First-principles data

| compound | space group | case | theory | volume [Å³ per atom] | observed |
|---|---|---|---|---|---|
| BiPdO2Br | I4mm | - | r2SCAN+rVV10 | 17.8 | - |
| LaPaN2Se | P3m1 | - | r2SCAN+rVV10 | 19.4 | - |
| ruthenarsenite (ruthenium arsenide) | - | - | GGA-PBEsol | 14.9 | - |
| NiPoI6 | R3 | - | r2SCAN+rVV10 | 37.9 | - |
| rock-salt yttrium monoselenide | - | under biaxial strain of +2% in the (001) plane | r²SCAN | 24.7 | unstrained YSe (Fm-3m): volume = 23.76 Å³/atom (diffraction) |
| Lu2Mn3FeB4 | P4_2/mcm | - | r²SCAN | 11.6 | - |
| PtCuAl2 | Fm-3m | - | r²SCAN | 13.7 | - |
| SnGeSSe | R3m | under biaxial strain of +1.5% in the (0001) plane | PET-OMat-S (machine-learned potential) | 24.9 | - |
| Ru3Ag | P4/mmm | - | GGA-PBE | 14.8 | - |
| B2 TiOs | Pm-3m | - | PET-MAD-S 1.6 (machine-learned potential) | 14.7 | volume = 14.61 Å³/atom (diffraction) |
| AgCu3O2 | R-3m | - | MACE-MPA-0 (machine-learned potential) | 14.5 | - |
| KLi3Nb4O12 | R3 | - | r2SCAN+rVV10 | 11.0 | - |
| defect chalcopyrite cadmium gallium selenide | - | - | r2SCAN+rVV10 | 25.5 | volume = 25.28 Å³/atom (diffraction) |
| TaIr2Al | P4/mmm | - | AM05 | 14.4 | - |
| UOs2 | Fd-3m | - | r²SCAN | 17.7 | volume = 17.68 Å³/atom (diffraction) |
| BeTe (beryllium telluride) | F-43m | external pressure of 0.5 GPa | PET-OMAD-S+D3(BJ) (machine-learned potential) | 21.1 | - |
| Pt2Au | P63mc | - | r²SCAN | 16.0 | - |
| TiSiO4 | I-4m2 | - | PBEsol+U | 10.1 | - |
| PbIBr (lead bromide iodide) | P-6m2 | - | rev-vdW-DF2 | 34.5 | - |
| LuPd2Pb | Pnma | - | r²SCAN | 20.8 | - |
| α-sodium disulfide | - | - | HSE | 22.6 | NaS (R-3m): volume = 26.23 Å³/atom (diffraction) |
| AlBNAs | R3m | under biaxial strain of +0.8% in the (10-10) plane | PBEsol+D3 | 12.4 | - |
| AlB2N2P | P3m1 | - | r2SCAN+SOC | 9.6 | - |
| Ca2ThS3 | C2/m | - | r²SCAN | 23.0 | - |
| Hf2O(PO4)2 (hafnium oxide phosphate) | I4/m | - | r²SCAN | 20.4 | - |
| CuAl | Pm-3m | - | GGA-PBEsol | 12.9 | CuAl (C2/m): volume = 14.03 Å³/atom (diffraction) |
| Mg2ZnTe3 | I-4m2 | - | LDA | 30.5 | - |
| Sn3Se2Te | P-3m1 | - | PET-OMAD-S (machine-learned potential) | 27.8 | - |
| B2 TiPd | Pm-3m | - | MACE-MPA-0 (machine-learned potential) | 16.2 | volume = 16.08 Å³/atom (diffraction) |
| Ti4MnBi2 | I4/mcm | - | r2SCAN+rVV10 | 19.7 | - |
| AgAuI2 | C2 | - | r²SCAN | 34.1 | - |
| CsHgI3 | Pmm2 | - | r2SCAN+rVV10 | 42.7 | - |